At the PET-OMAD-S (machine-learned potential) level, tetragonal NaAlSi in P4/nmm (at 2 GPa) shows a lowest zone-centre optic mode frequency (negative when imaginary) of 133.6 cm-1, a directionally averaged linear coefficient of thermal expansion (CTE) at room temperature of 19.51 ppm/K, a linear thermal expansivity normal to the c-axis at room temperature of 15.26 ppm/K, a linear thermal expansivity along c at room temperature of 28.01 ppm/K, a macroscopic Grüneisen parameter at room temperature of 1.455 and a molar heat capacity at constant pressure and 300 K of 69.15 J/(mol K).

Experimentally, K2S (Fm-3m) has a heat capacity of 75 J/(mol K) (298 K). According to PBEsol, antifluorite dipotassium monosulfide (K2S) has a lowest zone-centre optic mode frequency (negative when imaginary) of 126.9 cm-1, a directionally averaged linear coefficient of thermal expansion (CTE) at room temperature of 27.08 ppm/K, a macroscopic Grüneisen parameter at room temperature of 1.348, a molar heat capacity at constant pressure and 300 K of 74.73 J/(mol K) and a 298.15 K entropy of 118.44 J/(mol K).

According to PBEsol, tetragonal YCo2Si2 in I4/mmm has a lowest zone-centre optic mode frequency (negative when imaginary) of 176.9 cm-1, a directionally averaged linear coefficient of thermal expansion (CTE) at room temperature of 8.188 ppm/K, a macroscopic Grüneisen parameter at room temperature of 1.523, a molar heat capacity at constant pressure and 300 K of 110.95 J/(mol K) and a 298.15 K entropy of 118.15 J/(mol K).

At the PBEsol level, rhombohedral BAlSb2 in R3m shows a lowest zone-centre optic mode frequency (negative when imaginary) of 55.01 cm-1, a directionally averaged linear coefficient of thermal expansion (CTE) at room temperature of 4.811 ppm/K, a linear thermal expansivity normal to the c-axis at room temperature of 4.355 ppm/K, a linear thermal expansivity along c at room temperature of 5.724 ppm/K, a macroscopic Grüneisen parameter at room temperature of 0.626 and a molar heat capacity at constant pressure and 300 K of 86.16 J/(mol K).

Experimentally, TiAl (δ) at ambient pressure has a standard entropy of 52.3 J/(mol K) (298 K). Experimentally, TiAl (L1_0, P4/mmm) at ambient pressure has a linear thermal expansion coefficient of 11 10⁻⁶/K. According to PET-OMAD-S (machine-learned potential), γ-titanium monoaluminide (TiAl) in P4/mmm (at 2 GPa) has a lowest zone-centre optic mode frequency (negative when imaginary) of 274.8 cm-1, a directionally averaged linear coefficient of thermal expansion (CTE) at room temperature of 9.935 ppm/K, a macroscopic Grüneisen parameter at room temperature of 1.454, a molar heat capacity at constant pressure and 300 K of 44.88 J/(mol K) and a 298.15 K entropy of 47.02 J/(mol K).

At the PBEsol level, MgGeAs2 in I-42d shows a lowest zone-centre optic mode frequency (negative when imaginary) of 62.50 cm-1, a directionally averaged linear coefficient of thermal expansion (CTE) at room temperature of 3.513 ppm/K, a macroscopic Grüneisen parameter at room temperature of 0.385, a molar heat capacity at constant pressure and 300 K of 92.40 J/(mol K) and a 298.15 K entropy of 133.36 J/(mol K).

At the PET-OMAD-S (machine-learned potential) level, rhombohedral AlBP2 in R3m shows a lowest zone-centre optic mode frequency (negative when imaginary) of 132.2 cm-1, a directionally averaged linear coefficient of thermal expansion (CTE) at room temperature of 3.692 ppm/K, a linear thermal expansivity normal to the c-axis at room temperature of 5.973 ppm/K, a linear thermal expansivity along c at room temperature of -0.870 ppm/K, a macroscopic Grüneisen parameter at room temperature of 0.577 and a molar heat capacity at constant pressure and 300 K of 74.92 J/(mol K).

At the PET-OMAD-S (machine-learned potential) level, tetragonal tantalum monophosphide (TaP) in I4_1md (at 4 GPa) shows a lowest zone-centre optic mode frequency (negative when imaginary) of 138.7 cm-1, a directionally averaged linear coefficient of thermal expansion (CTE) at room temperature of 5.632 ppm/K, a macroscopic Grüneisen parameter at room temperature of 1.555, a molar heat capacity at constant pressure and 300 K of 43.32 J/(mol K) and a 298.15 K entropy of 48.88 J/(mol K).

At the PET-OMAD-S (machine-learned potential) level, half-Heusler MgCuBi shows a lowest zone-centre optic mode frequency (negative when imaginary) of 138.9 cm-1, a directionally averaged linear coefficient of thermal expansion (CTE) at room temperature of 21.31 ppm/K, a macroscopic Grüneisen parameter at room temperature of 2.006, a molar heat capacity at constant pressure and 300 K of 74.64 J/(mol K) and a 298.15 K entropy of 116.67 J/(mol K).

According to PET-OMAD-S (machine-learned potential), trigonal LuCuS2 in P3m1 has a lowest zone-centre optic mode frequency (negative when imaginary) of 75.17 cm-1, a directionally averaged linear coefficient of thermal expansion (CTE) at room temperature of 7.597 ppm/K, a linear thermal expansivity normal to the c-axis at room temperature of 18.19 ppm/K, a linear thermal expansivity along c at room temperature of -13.60 ppm/K, a macroscopic Grüneisen parameter at room temperature of 0.880 and a molar heat capacity at constant pressure and 300 K of 93.44 J/(mol K).

According to PBEsol, LiPd2Sn in Fm-3m has a lowest zone-centre optic mode frequency (negative when imaginary) of 121.0 cm-1, a directionally averaged linear coefficient of thermal expansion (CTE) at room temperature of 13.73 ppm/K, a macroscopic Grüneisen parameter at room temperature of 2.056, a molar heat capacity at constant pressure and 300 K of 95.72 J/(mol K) and a 298.15 K entropy of 140.24 J/(mol K).

Experimentally, MgTiO3 (R-3) at ambient pressure has a linear thermal expansion coefficient of 9.2 10⁻⁶/K (313 to 673 K, commercial dielectric ceramic grade) and a heat capacity of 91.19 J/(mol K) (298 K). Experimentally, MgTiO3 (geikelite, R-3) at ambient pressure has a standard entropy of 74.6 J/(mol K) (298.15 K). According to PBEsol, geikielite (MgTiO3) in R-3 (at 5 GPa) has a lowest zone-centre optic mode frequency (negative when imaginary) of 230.7 cm-1, a directionally averaged linear coefficient of thermal expansion (CTE) at room temperature of 6.691 ppm/K, a macroscopic Grüneisen parameter at room temperature of 1.293, a molar heat capacity at constant pressure and 300 K of 90.80 J/(mol K) and a 298.15 K entropy of 71.75 J/(mol K).

According to PBEsol, Hg2SeTe in R3m has a lowest zone-centre optic mode frequency (negative when imaginary) of 20.44 cm-1, a directionally averaged linear coefficient of thermal expansion (CTE) at room temperature of 4.968 ppm/K, a macroscopic Grüneisen parameter at room temperature of 0.534, a molar heat capacity at constant pressure and 300 K of 97.84 J/(mol K) and a 298.15 K entropy of 206.32 J/(mol K).

According to PBEsol, Li2AuGe in F-43m has a lowest zone-centre optic mode frequency (negative when imaginary) of 128.3 cm-1, a directionally averaged linear coefficient of thermal expansion (CTE) at room temperature of 21.61 ppm/K, a macroscopic Grüneisen parameter at room temperature of 1.818, a molar heat capacity at constant pressure and 300 K of 92.92 J/(mol K) and a 298.15 K entropy of 125.00 J/(mol K).

At the PBEsol level, TlYS2 in R-3m shows a lowest zone-centre optic mode frequency (negative when imaginary) of 50.80 cm-1, a directionally averaged linear coefficient of thermal expansion (CTE) at room temperature of 16.96 ppm/K, a linear thermal expansivity normal to the c-axis at room temperature of 12.54 ppm/K, a linear thermal expansivity along c at room temperature of 25.80 ppm/K, a macroscopic Grüneisen parameter at room temperature of 1.672 and a molar heat capacity at constant pressure and 300 K of 96.80 J/(mol K).

In the lab, BP (F-43m) shows a linear thermal expansion coefficient of 3.6 10⁻⁶/K (300 K) and a linear thermal expansion coefficient of 3 10⁻⁶/K (300 K). In the lab, BP (cubic, F-43m) shows a heat capacity of 29.6 J/(mol K). In the lab, BP (zincblende, F-43m) shows a linear thermal expansion coefficient of 3.65 10⁻⁶/K. According to PET-OMAD-S (machine-learned potential), wurtzite boron monophosphide (BP) has a lowest zone-centre optic mode frequency (negative when imaginary) of 189.8 cm-1, a directionally averaged linear coefficient of thermal expansion (CTE) at room temperature of 2.752 ppm/K, a linear thermal expansivity normal to the c-axis at room temperature of 1.877 ppm/K, a linear thermal expansivity along c at room temperature of 4.502 ppm/K, a macroscopic Grüneisen parameter at room temperature of 0.616 and a molar heat capacity at constant pressure and 300 K of 30.24 J/(mol K).

According to PET-OMAD-S (machine-learned potential), tetragonal CaRh2P2 in I4/mmm has a lowest zone-centre optic mode frequency (negative when imaginary) of 110.3 cm-1, a directionally averaged linear coefficient of thermal expansion (CTE) at room temperature of 11.40 ppm/K, a macroscopic Grüneisen parameter at room temperature of 1.954, a molar heat capacity at constant pressure and 300 K of 114.95 J/(mol K) and a 298.15 K entropy of 135.90 J/(mol K).

When Y (P63/mmc) is measured, the linear thermal expansion coefficient is 10.6 10⁻⁶/K (hcp), the Grüneisen parameter is 0.89, the heat capacity is 26.51 J/(mol K) (298 K) and the standard entropy is 44.4 J/(mol K) (298.15 K, evaluated compilation). At the PBEsol level, hcp Y in P63/mmc shows a lowest zone-centre optic mode frequency (negative when imaginary) of 89.50 cm-1, a directionally averaged linear coefficient of thermal expansion (CTE) at room temperature of 7.146 ppm/K, a macroscopic Grüneisen parameter at room temperature of 0.665, a molar heat capacity at constant pressure and 300 K of 25.75 J/(mol K) and a 298.15 K entropy of 44.48 J/(mol K).

At the PBEsol level, maldonite (Au2Bi) (at 2 GPa) shows a lowest zone-centre optic mode frequency (negative when imaginary) of 18.20 cm-1, a directionally averaged linear coefficient of thermal expansion (CTE) at room temperature of 15.00 ppm/K, a macroscopic Grüneisen parameter at room temperature of 3.007, a molar heat capacity at constant pressure and 300 K of 77.34 J/(mol K) and a 298.15 K entropy of 163.38 J/(mol K).

At the PBEsol level, rhombohedral GaAlN2 in R-3m shows a lowest zone-centre optic mode frequency (negative when imaginary) of 194.6 cm-1, a directionally averaged linear coefficient of thermal expansion (CTE) at room temperature of 8.808 ppm/K, a linear thermal expansivity normal to the c-axis at room temperature of 8.805 ppm/K, a linear thermal expansivity along c at room temperature of 8.813 ppm/K, a macroscopic Grüneisen parameter at room temperature of 1.925 and a molar heat capacity at constant pressure and 300 K of 73.68 J/(mol K).

At the PET-OMAD-S (machine-learned potential) level, CaCu5-type YCu5 shows a lowest zone-centre optic mode frequency (negative when imaginary) of 39.71 cm-1, a directionally averaged linear coefficient of thermal expansion (CTE) at room temperature of 12.62 ppm/K, a macroscopic Grüneisen parameter at room temperature of 1.548, a molar heat capacity at constant pressure and 300 K of 144.90 J/(mol K) and a 298.15 K entropy of 213.72 J/(mol K).

In the lab, KHF2 (I4/mcm) at ambient pressure shows a heat capacity of 18.37 cal/(mol K) (298 K) and a standard entropy of 104.3 J/(mol K) (298 K). At the PBEsol level, α-potassium acid fluoride (KHF2) in I4/mcm (at 8 GPa) shows a lowest zone-centre optic mode frequency (negative when imaginary) of 80.78 cm-1, a directionally averaged linear coefficient of thermal expansion (CTE) at room temperature of 17.18 ppm/K, a macroscopic Grüneisen parameter at room temperature of 1.390, a molar heat capacity at constant pressure and 300 K of 69.08 J/(mol K) and a 298.15 K entropy of 83.40 J/(mol K).

Experimentally, Ag3Sn (Pmmn) has a linear thermal expansion coefficient of 21 10⁻⁶/K (298 to 333 K). According to PBEsol, cubic Ag3Sn in Pm-3m has a lowest zone-centre optic mode frequency (negative when imaginary) of 89.04 cm-1, a directionally averaged linear coefficient of thermal expansion (CTE) at room temperature of 20.82 ppm/K, a macroscopic Grüneisen parameter at room temperature of 2.786 and a molar heat capacity at constant pressure and 300 K of 103.84 J/(mol K).

Experiment gives CuGaO2 (R-3m) at ambient pressure a standard entropy of 83.3 J/(mol K) (298 K). At the PBEsol level, 3R-copper(I) gallium oxide (CuGaO2) (at 20 GPa) shows a lowest zone-centre optic mode frequency (negative when imaginary) of 122.8 cm-1, a directionally averaged linear coefficient of thermal expansion (CTE) at room temperature of 4.033 ppm/K, a linear thermal expansivity normal to the c-axis at room temperature of 6.409 ppm/K, a macroscopic Grüneisen parameter at room temperature of 0.930, a molar heat capacity at constant pressure and 300 K of 73.40 J/(mol K) and a 298.15 K entropy of 75.36 J/(mol K).